Au6AlSi (Fm-3m); r2SCAN; net spin moment: 0.00 μB/atom
BaSi2O5 (Pnma), holes; HSE06 + SOC; Seebeck coefficient at 900 K and a carrier concentration of 1e+18 cm⁻³: 845 μV K⁻¹; Seebeck coefficient at 900 K and a carrier concentration of 1e+19 cm⁻³: 647 μV K⁻¹; Seebeck coefficient at 900 K and a carrier concentration of 1e+20 cm⁻³: 448 μV K⁻¹; Seebeck coefficient at 900 K and a carrier concentration of 1e+21 cm⁻³: 249 μV K⁻¹
Y4AgBiS8 (R3m), holes; HSE06 + SOC; (S²σ/τ)_max at T = 300 K: 9.8 ×10¹⁰ W/(m K² s); (S²σ/τ)_max at T = 600 K: 21 ×10¹⁰ W/(m K² s); (S²σ/τ)_max at T = 900 K: 26 ×10¹⁰ W/(m K² s)
PbAcO2Br (I4mm); r2SCAN+rVV10; area-normalized exfoliation energy: 28.3 meV/Å²; exfoliation energy per atom: 99 meV/atom; ΔV_vac across the monolayer: 1.81 eV; vertical distance between the top and bottom atoms of a layer: 4.07 Å
Mg2ZnIn (I4/mmm); r2SCAN; Bader volume averaged over Mg sites: 7.4 Å3; Bader volume averaged over Zn sites: 27.9 Å3; Bader volume averaged over In sites: 37.5 Å3
Dy8CoGa3 (P63mc); r2SCAN; incompressibility: 58 GPa
Cs2Ga6Ge3S14 (P-3m1); r2SCAN+rVV10; centre of gravity of the occupied Ge 4s states with respect to the top of the valence band: -8.33 eV; number of electrons in occupied 4p states per Ge atom: 2.1; number of electrons in occupied 3p states per S atom: 4.6; centre of gravity of the occupied S 3p states with respect to the top of the valence band: -3.00 eV
BaCo4Sn6 (I-42m); r2SCAN; number of electrons in occupied 5p states per Sn atom: 2.8; Sn 5p-band center vs. EF (occupied states): -3.37 eV
IrCo3 (Imm2), +0.8% biaxial strain in the (001) plane; PBEsol; near-Fermi-level density of states (DOS, window half-width ≈ 0.2 eV): 1.097 states/eV per atom; mean Fermi velocity ⟨vF⟩: 2.758 10⁵ m/s; spin polarisation near the Fermi level: -17.73 %; maximum local spin moment: 1.684 Bohr magnetons; strain energy: 2.208 meV/atom; avg. in-plane stress (+ = tension): 3.989 GPa
Zr5Fe4Rh (P4/mmm); r2SCAN; logarithmic volume derivative of the magnetic moment: 2.91; B: 112 GPa
Y3InSe6 (Cmc21); r2SCAN + SOC; VB spin splitting: 0.00 meV; spin-splitting coefficient αVB: 0.08 eV Å; conduction-band spin splitting Δc: 4 meV
Cs2ThSe3 (C2/m); r2SCAN+rVV10; distance between the nearest thorium and selenium atoms: 2.94 Å; distance between the nearest cesium and selenium atoms: 3.40 Å
PbCrPa2O8 (Cmmm); r2SCAN shifted to the HSE06 gap; zero-frequency electronic refractive index: 3.04; electronic contribution to the dielectric constant: 9.22; long-wavelength refractive-index anisotropy: 0.861; Δn(589 nm): 1.842; energy at which direct absorption first reaches 1 per micrometre: 0.79 eV; calculated onset–gap separation (E_onset − E_gap): 0.07 eV
BeGeAs2 (I-42d); HSE06, of the electrons alone, at long wavelengths; optical anisotropy Δn: 0.015; refractive index n: 3.252
Pt2CuIn (I4/mmm); r2SCAN; enthalpy of formation: -0.44 eV/atom
Hf2TeS6 (C2/m), Te vacancy; r2SCAN+rVV10 with HSE06 band edges; full width at half maximum of the emission band at 300 K for electron capture at charge -3: 0.38 eV
ordered In0.5Al0.5N (R-3m), +2.4% biaxial strain in the (0001) plane; r2SCAN; calculated electronic band gap: 2.09 eV [experimental value: In0.5Al0.5N (alloy, wurtzite, P63mc): optical gap = 2.56 eV (film, sputtered on sapphire, degenerate n-type 10^20-10^21 cm-3, Burstein-Moss shifted)]
Na3Dy2TmTe6 (C2/m); r2SCAN+rVV10; electron effective mass along b: 0.39 m₀; electron effective mass along a: 0.39 m₀; out-of-plane (⊥ ab) electron effective mass m*: 0.63 m₀
Na2Si2O5 (P21/c), at 300 K; r2SCAN; median speed of the phonons responsible for heat conduction along the hardest heat-flow direction: 2.1 km/s; median relaxation time τ of the heat carriers in the most thermally resistive direction: 8.2 ps
TiTaSbO6 (C2); r2SCAN with the gap of HSE06, with independent particles; film k at 532 nm: 0.00; film RI at 532 nm: 2.40
Y3Au2Sn4 (C2/m); r2SCAN; real part of the dielectric function at 633 nm: 5.6; imaginary part of the dielectric function at 633 nm: 17
Ga2HfF6 (P-3m1); r2SCAN+rVV10; distance between the nearest hafnium and fluorine atoms: 2.00 Å; distance between the nearest gallium and fluorine atoms: 2.11 Å
Ni8Ir (I4/mmm); r2SCAN; highest magnetic moment on any atom: 0.90 Bohr magnetons; magnetization: 0.85 T; absolute spin polarisation at the Fermi level: 69 %; min(E_non-FM) − EFM: 80 meV per magnetic atom
LaNi3 (R-3m); r2SCAN; cell volume per atom: 15.0 Å^3/atom [experimental value: volume = 15.56 Å³/atom (diffraction)]